HSE predicts that Na4TiO4 (space group Cmcm, no. 63) has a calculated direct gap Eg^dir of 4.92 eV.
HSE gives KSmGeSe4 (space group P21) (remark: 4f levels left out) a calculated direct gap Eg^dir of 2.64 eV. In experiments on KSmGeSe4 (P21), the band gap is 2.2 eV.
r2SCAN+rVV10 predicts that CsAgFeF6 (space group P41, no. 76) has a calculated direct gap Eg^dir of 1.05 eV.
HSE predicts that K2TiO3 (space group Cmc21, no. 36) has a calculated direct gap Eg^dir of 5.57 eV.
r2SCANh gives Li3Al3Se4S2 (space group Pna21, no. 33) a calculated direct gap Eg^dir of 4.72 eV and an energy relative to the most stable decomposition products of 4 meV per atom.
HSEsol gives defect chalcopyrite MgGa2Se4 a calculated direct gap Eg^dir of 2.91 eV, a mass density of 4.58 g/cm³ and an energy relative to the most stable decomposition products of -10 meV per atom. In experiments on MgGa2Se4 (I-4), the band gap is 2.96 eV (defect chalcopyrite-like, tetragonal, powder, 300 K, UV-Vis-NIR diffuse reflectance).
HSE predicts that AlSnO(BO3) (space group Pnma, no. 62) has a calculated direct gap Eg^dir of 3.52 eV. In experiments on AlSnO(BO3) (Pnma), the band gap is 3.73 eV (powder, UV/Vis diffuse reflectance).
GGA-PBE gives Fe2SbF9 (space group C2, no. 5) a calculated direct gap Eg^dir of 0.84 eV.
HSE predicts that CoMnPN3 (space group P21, no. 4) has a calculated direct gap Eg^dir of 3.09 eV.
r²SCAN predicts that c-HfO2 has a calculated direct gap Eg^dir of 4.30 eV. As measured, HfO2 (phase not stated) has a smallest direct gap of 5.9 eV.
r2SCAN+U gives Cs3MnO4 (space group I-42m, no. 121) a calculated direct gap Eg^dir of 2.31 eV.
HSE gives Na2UF8 (space group I4/mmm, no. 139) a calculated direct gap Eg^dir of 4.67 eV.
HSE gives CeNbN3 (space group P21/m, no. 11) a calculated direct gap Eg^dir of 2.14 eV.
HSE predicts that Ga2SnTeSe2 (space group P3m1, no. 156) has a calculated direct gap Eg^dir of 1.12 eV.
r2SCAN+rVV10 predicts that NH4FeF3 (space group P-4m2, no. 115) has a calculated direct gap Eg^dir of 1.41 eV.
HSE predicts that Li2SiTeO6 (space group Pnn2, no. 34) has a calculated direct gap Eg^dir of 4.88 eV.
HSE gives NaCo2O4H (space group P-3m1, no. 164) a calculated direct gap Eg^dir of 4.19 eV.
HSE predicts that AcMoBO6 (space group P21, no. 4) has a calculated direct gap Eg^dir of 5.59 eV.
r2SCAN+rVV10 predicts that Li3InCl6 (space group C2/m, no. 12) has a calculated direct gap Eg^dir of 3.73 eV.
HSE gives BeB2C2 (space group Imm2, no. 44) a calculated direct gap Eg^dir of 1.62 eV, a mass density of 2.33 g/cm³ and an energy relative to the most stable decomposition products of 63 meV per atom.
r2SCAN+rVV10 gives WO2I2·H2O (space group Pmn21, no. 31) a calculated direct gap Eg^dir of 0.89 eV.
r²SCAN gives Mg(ClO4)2 (space group I-4m2, no. 119) a calculated direct gap Eg^dir of 6.07 eV.
r²SCAN gives tetragonal NaAlH4 a calculated direct gap Eg^dir of 5.35 eV.
r2SCAN+U+rVV10 gives NaMnSi2O6 (space group C2/c, no. 15) a calculated direct gap Eg^dir of 1.37 eV.
r2SCAN+rVV10 gives Li2TeO3 (space group P21/c) a calculated direct gap Eg^dir of 3.82 eV.
HSE gives AgSr2AuO4 (space group C2/m, no. 12) a calculated direct gap Eg^dir of 3.05 eV and a mass density of 7.21 g/cm³.
HSE gives SrAlGeH (space group P3m1, no. 156) a calculated direct gap Eg^dir of 1.78 eV.
HSE gives CuAl2PN4 (space group I-4, no. 82) a calculated direct gap Eg^dir of 4.13 eV.
HSE predicts that trigonal LaSc3(BO3)4 has a calculated direct gap Eg^dir of 6.48 eV.
HSE06+D3 predicts that Mg(PO2F2)2·2H2O (space group P-1, no. 2) has a calculated direct gap Eg^dir of 7.52 eV, a mass density of 2.32 g/cm³ and an energy relative to the most stable decomposition products of 14 meV per atom.
r2SCANh predicts that KTaN2 (space group I-42d) has a calculated direct gap Eg^dir of 3.71 eV and a mass density of 5.64 g/cm³. Measurements on KTaN2 (Pbca) find a band gap of 2.5 eV (powder, diffuse reflectance).
r²SCAN predicts that CaB2O4 (space group Ima2) has a calculated direct gap Eg^dir of 6.54 eV.